Computed values

| Compound | Symmetry | Method | Result | experiment |
|---|---|---|---|---|
| Fr2NaTiF6 | C2/m | DFT-HSE06 | calculated least direct gap 3.22 eV; calculated band gap with spin-orbit coupling 3.22 eV | - |
| K4CuAuSb2 | C2/m | r²SCAN+rVV10 | calculated least direct gap 1.39 eV; calculated band gap with spin-orbit coupling 1.18 eV | - |
| Al₂MgO₄ spinel | - | r²SCAN+U | calculated least direct gap 6.21 eV | - |
| AlInBa₂Se₅ | Cmc2₁ | DFT-HSE06 | calculated least direct gap 2.05 eV; calculated band gap with spin-orbit coupling 1.96 eV | - |
| SrTiV2O8 | C2/m | DFT-r2SCAN | calculated least direct gap 2.79 eV | - |
| Fe₂CuH₂As₂O₁₀ | P-1 | DFT-HSE06 | calculated least direct gap 3.34 eV | - |
| rocksalt PbS | - | DFT-HSE06 | calculated least direct gap 0.89 eV | smallest direct gap = 0.41 eV (rocksalt, 300 K, direct) |
| Cs3CeY3Se8 | R-3m | DFT-HSE06 | calculated least direct gap 2.02 eV; calculated band gap with spin-orbit coupling 1.76 eV; calculated least direct gap with spin-orbit coupling 1.84 eV | - |
| CdC₄N₂H₄Cl₂ | C2/m | DFT-HSE06 | calculated least direct gap 4.13 eV; calculated band gap with spin-orbit coupling 3.85 eV | - |
| Gd2Mo3O12 | Pba2 | DFT-HSE06 | calculated least direct gap 5.11 eV | - |
| RbLiZrTe3 | P21/m | DFT-HSE06 | calculated least direct gap 0.95 eV; calculated band gap with spin-orbit coupling 0.68 eV; calculated least direct gap with spin-orbit coupling 0.68 eV | - |
| CuCeCaSe₃ | Cmcm | DFT-HSE06 | calculated least direct gap 2.22 eV | - |
| CrCm₆Ge₂S₁₄ | P1 | DFT-r2SCAN | calculated least direct gap 0.63 eV | - |
| rocksalt SrTe | Fm-3m | r²SCANh | calculated least direct gap 3.44 eV; calculated band gap with spin-orbit coupling 2.38 eV; density 4.74 g/cm³; energy above competing phases -343 meV/atom | smallest direct gap = 3.6 eV (optical spectroscopy), density = 4.83 g/cm³ (rock-salt) |
| AuPdF₆ | P-1 | DFT-r2SCAN | calculated least direct gap 0.82 eV; calculated band gap with spin-orbit coupling 0.42 eV | - |
| Cs2NaAmCl6 | Fm-3m | DFT-HSE06 | calculated least direct gap 3.08 eV | - |
| RbVF₄·2H₂O | C2/c | r²SCAN+U | calculated least direct gap 1.99 eV | - |
| Mg₃Cs₂Te₄ | Ibam | r²SCAN+rVV10 | calculated least direct gap 3.00 eV; calculated band gap with spin-orbit coupling 2.85 eV | - |
| Li₂WO₆Te | P2₁/c | DFT-HSE06 | calculated least direct gap 4.94 eV | - |
| wurtz-stannite GaCd₂AgSe₄ | - | GW (G0W0@r²SCAN) | calculated least direct gap 1.67 eV; quasiparticle weight at valence top 0.76; quasiparticle weight at conduction bottom 0.80; calculated band gap with spin-orbit coupling 1.61 eV; calculated least direct gap with spin-orbit coupling 1.61 eV | band gap = 1.7 eV (293 K, optical absorption edge) |
| Mg2TaPd3Sb3 | Cc | DFT-HSE06 | calculated least direct gap 0.85 eV; calculated band gap with spin-orbit coupling 0.60 eV; calculated least direct gap with spin-orbit coupling 0.83 eV | - |
| VTiO₄ | P1 | DFT-HSE06 | calculated least direct gap 2.25 eV | - |
| SrBa₄O₅ | R-3m | r²SCANh | calculated least direct gap 3.29 eV; calculated band gap with spin-orbit coupling 3.25 eV; density 5.86 g/cm³; energy above competing phases 15 meV/atom | - |
| Be2SiO4 | I-42d | DFT-HSE06 | calculated least direct gap 8.12 eV | Be2SiO4 (R-3): band gap = 8.5 eV (single crystal, 300 K, estimate from VUV reflection and luminescence excitation spectra) |
| AlMg₂AgTe₄ | I-4 | DFT-HSE06 | calculated least direct gap 2.47 eV; calculated band gap with spin-orbit coupling 2.23 eV; density 4.46 g/cm³; energy above competing phases 11 meV/atom | - |
| ZrGeMoO₆ | P4₂nm | DFT-HSE06 | calculated least direct gap 1.81 eV | - |
| KPb2SbCl8 | P2/m | DFT-HSE06 | calculated least direct gap 3.51 eV; calculated band gap with spin-orbit coupling 2.61 eV; calculated least direct gap with spin-orbit coupling 3.02 eV | - |
| scheelite-type VScO₄ | - | r²SCAN+U | calculated least direct gap 2.82 eV | VScO4 (I41/amd): optical gap = 3.49 eV (77 K, lowest band of the luminescence excitation spectrum) |
| InBe₂RbF₈ | C2/m | DFT-HSE06 | calculated least direct gap 7.52 eV; calculated band gap with spin-orbit coupling 7.45 eV | - |
| Cs2SnO12H6 | P-3 | DFT-HSE06 | calculated least direct gap 4.91 eV; calculated band gap with spin-orbit coupling 4.90 eV; calculated least direct gap with spin-orbit coupling 4.91 eV | - |
| Mg₂Fr₂S₃ | C2/m | r²SCAN+rVV10 | calculated least direct gap 2.68 eV; calculated band gap with spin-orbit coupling 2.64 eV; calculated least direct gap with spin-orbit coupling 2.67 eV | - |
| V₆F₁₃ | P-1 | DFT-HSE06 | calculated least direct gap 0.37 eV | - |